Computed values

BaGe6N8 in Imm2 was studied in r2SCAN, where its maximum squared thickness-shear coupling factor equals 1.3 %, its largest effective transverse piezoelectric coefficient of a clamped film equals 0.57 C/m2 and its highest figure of merit for piezoelectric energy harvesting equals 2.8 GPa. Within r²SCAN+rVV10, CaS(100) [Fm-3m] with a RuAl(100) [Pm-3m] overlayer (remark: this method failed a lab check: work of separation) is found to have an ideal work of separation of 1.92 J m⁻². an Al0.75In0.25P/Sn0.09375Ge0.90625 heterostructure (substrate: Ge(110)) was studied in HSE06 + spin-orbit coupling, where its band offset VBM(In0.25Al0.75P) − VBM(Ge0.90625Sn0.09375) equals -1.686 eV, its calculated band gap E_g of Al0.75In0.25P equals 2.155 eV and its calculated band gap E_g of Sn0.09375Ge0.90625 equals 0.364 eV. Within r2SCAN, Ba3V2O8 in R-3m (at 4 GPa) is found to have a volume per atom of 15.2 Å3/atom. In the lab, Ba3V2O8 (R-3m) at ambient pressure shows a volume of 15.79 Å³/atom (diffraction). C16H12FeN8 in C2/c was studied in r²SCAN+rVV10, where its DOS effective mass m_d* of the conduction band equals 13 m₀, its conduction band effective density of states N_c at 300 K equals 1.2e+21 cm^-3, its energy separation between the two lowest conduction bands equals 0.00 eV, its effective mass of holes equals 1.9 m₀, its m_h* (DOS) equals 6.0 m₀ and its effective DOS N_v (T = 300 K) equals 3.7e+20 cm^-3. Within r2SCAN, cubic calcium boride CaB12 in Fm-3m is found to have an avg. Bader charge (Ca) of 1.43 e and an avg. Bader charge (B) of -0.12 e. tetragonal intermetallic NiPd4In5 in P4/mmm was studied in r2SCAN (remark: metallic, and in good metals electrons carry most of the heat), where its Pugh's ratio B/G equals 3.74, its longitudinal acoustic velocity equals 4.20 km/s, its shear wave velocity equals 1.86 km/s, its average sound speed v_avg equals 2.10 km/s, its T_D equals 244 K and its theoretical minimum κ_L equals 0.67 W/m·K. monoclinic rubidium barium magnesium fluoride Rb2BaMgF6 in P2_1/c was studied in r2SCAN, where its Rb 4p PDOS per atom integrated over occupied states equals 6.0, its mean energy of the filled rubidium 4p states measured from the valence band edge equals -7.21 eV, its Ba 5p PDOS per atom integrated over occupied states equals 5.9, its mean energy of the filled barium 5p states measured from the valence band edge equals -8.50 eV, its F 2p PDOS per atom integrated over occupied states equals 5.8 and its mean energy of the filled fluorine 2p states measured from the valence band edge equals -0.73 eV. V2O5(001) [P2_1/m] with a Nb(110) [Im-3m] overlayer was studied in r²SCAN+rVV10, where its d_min (film–substrate) equals 1.96 angstrom and its interface dipole potential equals -2.40 eV. Within r2SCAN, tetragonal Ba1 Ge1 K2 O4 in I-4 is found to have a hole effective mass in the ab plane of 8.1 m₀ and a c-axis hole effective mass of 17 m₀. Within r2SCAN, hexagonal intermetallic Tc3Pd in P6_3/mmc is found to have a Tc-site V_zz of -3.58 ×10²¹ V/m², an EFG asymmetry parameter η at the Tc site of 0.79, a size of the Tc NMR quadrupolar coupling C_Q of 11.2 MHz, a highest Tc NQR frequency of 1.76 MHz, a Pd-site V_zz of -1.17 ×10²¹ V/m² and an EFG asymmetry parameter η at the Pd site of 0.00. triclinic gallium chromium molybdenum telluride GaCrMoTe4 in P-1 was studied in r²SCAN+rVV10 (remark: the magnetic order is undecided), where its largest local moment equals 3.50 μ_B, its saturation magnetisation μ_0M_s equals 0.20 T and its magnitude of the spin polarisation P at the Fermi energy equals 54 %. hexagonal intermetallic NdCuIn in P-62m was studied in r2SCAN, where its volume per atom equals 22.4 Å3/atom. Within r²SCAN+rVV10, trigonal Sb2 Sn1 Te3 in P-3m1 is found to have an E_f of -0.15 eV/atom. Si on Hf's site next to interstitial O in HfO2 in Pca21 was studied in PBE0 (remark: some electrons of Si_Hf–O_i(-4) may be the host's own), where its binding energy for (Si_Hf-O_i)^4- formed from Si_Hf^2- + O_i^2- (positive means attraction) equals 0.30 eV. Within r2SCAN, orthorhombic intermetallic Sr2Au3In2 in Cmcm is found to have an Au 5d PDOS per atom integrated over occupied states of 9.7, an occupied Au 5d band centre relative to E_F of -4.78 eV, an In 5s PDOS per atom integrated over occupied states of 1.4, an occupied In 5s band centre relative to E_F of -5.55 eV, an In 5p PDOS per atom integrated over occupied states of 2.5 and an occupied In 5p band centre relative to E_F of -2.92 eV.